When cubic Rh3Ir in Pm-3m, cubic is calculated with r2SCAN, the volume per atom is 14 Å³ per atom. When rhombohedral Mg2Al3CrS8 in R-3m, rhombohedral is calculated with r2SCAN, the specific heat capacity at constant volume c_V (T = 298 K) is 0.687 kJ/(kg K). When Ba2YCu2CoO7 in Pmmm is calculated with HSE06, the computed E_g is 1.4 eV. When gibbsite Al(OH)3 in P21/c is calculated with r2SCAN+rVV10, the conduction-band effective mass is 0.47 m_0. We ran r2SCAN+rVV10 on AcNBr in C2/m and found that its main component V_zz of the EFG tensor at Ac is -21.4 ×10²¹ V/m², its η of the EFG at Ac is 0.48, its main component V_zz of the EFG tensor at N is 7.08 ×10²¹ V/m², its η of the EFG at N is 0.06, its abs(C_Q) for N is 3.50 MHz and its highest-frequency N NQR line is 2.68 MHz. When monoclinic Li3Cr2PaSe6 in C2/m, monoclinic is calculated with r2SCAN, the magnetic polarization J is 0.38 T and the spin polarization at E_F is 100 %. We ran r2SCAN + spin-orbit coupling on cubic LiCu3TiS4 in P-43m, cubic and found that its energy separation between the VBM and the split-off band is 0.056 eV, its SOC-induced valence-band spin splitting is 0.00 meV and its CB spin splitting is 0.00 meV. We ran r2SCAN with the coupling to phonons on rhombohedral YZrN2 in R-3m, rhombohedral and found that its Sommerfeld constant γ from r2SCAN is 3.20 mJ/(mol K²). We ran r2SCAN on orthorhombic Ba4Rh3Cu in Pmm2, orthorhombic and found that its volume per atom is 30 Å³ per atom. When Rh2MnSi in P4/mmm is calculated with r2SCAN, the volume-normalized absorption cross section of a small nanosphere in water (400–700 nm) is 13 μm²/μm³ and the volume-normalized absorption cross section of a small nanosphere in water (700–1350 nm) is 6.0 μm²/μm³. We ran r2SCAN on rhombohedral BaIrF6 (barium hexafluoroiridate(IV)) in R-3m, rhombohedral and found that its effective hole mass parallel to the ab plane is 13 m_0 and its effective mass of holes in the c direction is 17 m_0. When rhombohedral Ir2Pd3 in R-3m, rhombohedral is calculated with r2SCAN, the Im ε_inter at ħω = 3 eV is 13 and the Im ε_inter at ħω = 5 eV is 5.1. When Han blue (BaCuSi4O10) is calculated with r2SCAN, the formation energy per atom is -2.8 eV per atom. When monoclinic SnGe5S2Te4 in Cm, monoclinic (-1% uniaxial strain along [100]) is calculated with r2SCAN, the computed E_g^dir is 0.643 eV. We ran r2SCAN on rhombohedral EuU4N5 in R-3m, rhombohedral and found that its volume per atom is 15 Å³ per atom. When trigonal AcCoIrO6 in P312, trigonal is calculated with r2SCAN+U, the band gap pressure coefficient is -15.6 meV/GPa, the computed band gap volume deformation potential is 2.27 eV, the computed logarithmic volume derivative of the minimum direct bandgap is 1.05 eV, the logarithmic volume derivative of the magnetic moment is 0.31 and the bulk modulus is 146 GPa. When Zn2SeTe in R3m (+1% biaxial strain in the (0001) plane) is calculated with HSE06, the computed E_g is 1.5 eV. Measurements on unstrained ZnSe0.5Te0.5 (alloy, F-43m) find a band gap of 2.12 eV. We ran r2SCAN on MgAl4O7 in C2/c and found that its linear strain along a (%) per 1% increase in volume is 0.39, its percent change in lattice parameter b per 1% change in volume is 0.30 and its percent change in lattice parameter c per 1% change in volume is 0.30. We ran r2SCAN on PdTeO4 in Pbcn and found that its bulk modulus B_0 is 164 GPa. When Ti3ZnO in Cmcm is calculated with r2SCAN, the superconducting gap Δ is 0.085 meV, the London penetration length is 70 nm, the coherence length is 540 nm, the renormalized Sommerfeld coefficient γ_0(1 + λ_ep) is 9.9 mJ/(K² mol of formula units), the electronic density of states N(E_F) for both spin directions is 0.60 per eV per atom and the plasma frequency ω_p is 3.4 eV. When the tetragonal CuAgAu2 (102) surface in P4/mmm, tetragonal is calculated with the study of adsorption in BEEF-vdW (on RPBE's structures), the Bayesian error estimate σ for the adsorption energy of oxygen (BEEF-vdW) is 0.22 eV, the BEEF-vdW uncertainty in the adsorption energy of OH is 0.23 eV and the BEEF-vdW ensemble uncertainty in the adsorption energy difference between O and OH is 0.18 eV. We ran r2SCAN+rVV10 on monoclinic La4P2TeSe in P2/m, monoclinic and found that its bandgap calculated with spin–orbit coupling (SOC) is 0.00 eV. We ran SCAN on cubic MoO3 (molybdenum trioxide) in I23, cubic and found that its volume per atom is 13 Å³ per atom. When MoO3 (Pnma) is measured, the volume is 12.69 Å³/atom (diffraction). When tetragonal NaAlPo2 in I4/mcm, tetragonal is calculated with r2SCAN, the formation energy per atom is -0.6 eV per atom. When triclinic C16H30Si2 in P-1, triclinic is calculated with HSE06, the computed E_g is 4.8 eV. We ran PBEsol on tetragonal LaAsO4 (lanthanum arsenate) in I4_1/amd, tetragonal (remark: doubtful) and found that its hole eff. mass (directional harmonic avg.) is 1.716 m_0. When orthorhombic SrBeSi in Pnma, orthorhombic is calculated with PBEsol, the volume per atom is 22 Å³ per atom. When tetragonal Ba2Ga7Sn in P-4m2, tetragonal is calculated with r2SCAN, the dimensionless electron–phonon coupling (EPC) strength λ is 0.39, the percentage of the electron-phonon coupling constant λ from the three lowest branches is 15 %, the T_c is 0.17 K, the T_c^aniso is 0.18 K, the superconducting transition temperature from the McMillan formula is 0.20 K and the superconducting transition temperature from the Allen–Dynes formula is 0.20 K. We ran HSE06 on orthorhombic MgAlIrS4 in Imma, orthorhombic and found that its computed smallest valence-to-conduction band separation at the same k-point is 1.52 eV and its bandgap calculated with spin–orbit coupling (SOC) is 1.52 eV. When hexagonal Ti5ZnAl3 in P6_3/mcm, hexagonal is calculated with r2SCAN, the N(E_F) is 0.59 per eV per atom. We ran r2SCAN on Pt replacing Ni (site 1 of 2) in monoclinic TiNi3 in C2/m, monoclinic (1 in 27) and found that its lattice parameter a is 8.790 angstrom, its length of lattice vector b is 5.076 angstrom, its unit-cell parameter c is 6.870 angstrom, its average distance from the dopant site to its 12 nearest neighbors is 2.584 angstrom and its ΔV/V (per-atom volumes) is 1.360 %. When orthorhombic Li5NiO4 in Aea2, orthorhombic is calculated with r2SCAN+U, the calculated density is 2.79 g/cm³ and the energy above the convex hull of competing phases is 56 meV/atom.